compound & method & unit cell volume \\
\hline
Hg2Cl2 (I4/mmm, Z = 2, 367 K, X-ray powder diffraction) & experiment & 220.3 Å³, or 27.53 Å³ per atom \\
C17H13 (P-1, Z = 2, 293 K, diffraction) & experiment & 611 Å³, or 10.18 Å³ per atom \\
CaTiO3 (cubic perovskite, Pm-3m, 5 atoms per cell) & experiment & 59.17 Å³, or 11.83 Å³ per atom \\
Cr (bcc (α), Im-3m, 2 atoms per cell, 255 K, iodide-process sample, not very pure) & experiment & 23.84 Å³, or 11.92 Å³ per atom \\
CaV3O7 (Pnma, 44 atoms per cell, 287 K, diffraction) & experiment & 573.1 Å³, or 13.03 Å³ per atom \\
TlNiF3 (6L hexagonal perovskite, P63/mmc, 30 atoms per cell) & experiment & 429.8 Å³, or 14.33 Å³ per atom \\
Cs4Mo21S25 (R-3c, hexagonal axes, 300 atoms per cell, diffraction) & experiment & 6440 Å³, or 21.47 Å³ per atom \\
Si2NCl5 (P21/c, 32 atoms per cell, diffraction) & experiment & 876.2 Å³, or 27.38 Å³ per atom \\